Calculated properties

Q: What does r2SCAN+rVV10 give for tetragonal CaAc2Te4 (I-42d, no. 122)?
A: The theoretical band gap is 1.76 eV.

Task: estimate the PBEsol+DMFT at 600 K, paramagnetic result for monoclinic Mn2As2O7 (C2/m, no. 12) (double counting: following, kelvin: 600).
Answer: gap of the paramagnet by DMFT 3.4 eV, paramagnet's largest lasting local moment along one axis by DMFT 4.9 μB and largest instantaneous local moment along one axis by DMFT 4.88 μB

Task: estimate the DFT-PBEsol result for rutile (TiO2) (ε_biax = -0.75% in the (001) plane).
Answer: theoretical band gap 1.81 eV
Experiment gives unstrained TiO2 (rutile, P42/mnm) a band gap of 3.0 eV (direct).

Q: What does WC give for zinc-blende CdSe (F-43m, no. 216)?
A: The mean electron mass is 0.04 m_e.
In experiments on CdSe (F-43m), the electron mass is 0.119 m_e (film, doped, 10.5 nm, 4.2 K, cyclotron resonance).

Q: What does DFT-HSE06 give for PbBi2RuO6 (R32) (at 6 GPa)?
A: The net moment is 0.20 μB/atom.

Q: What does DFT-PBEsol give for tetragonal BaO2 (ε_biax = -1.2% in the (001) plane)?
A: The lattice constant a is 3.728 Å, the lattice constant c is 6.796 Å, the density is 5.954 g/cm³, the mean distance to the nearest neighbour is 1.872 Å, the longest distance from Ba to its first shell of neighbours is 2.738 Å and the strain normal to the (001) plane is 0.652 %.
As measured, unstrained BaO2 (C11, I4/mmm) has a = 3.806, c = 6.841 Å. As measured, unstrained BaO2 (tetragonal, I4/mmm) has a density of 5.43 g/cm³.

Task: estimate the MACE-MPA-0 (machine-learned potential) result for trigonal RuMo (P-3m1, no. 164).
Answer: volume 14.9 Å³/atom

Q: What does DFT-PBE give for half-Heusler TiNiGe (F-43m, no. 216)?
A: The lowest optical phonon at the zone centre (negative if imaginary) is 235.1 cm⁻¹.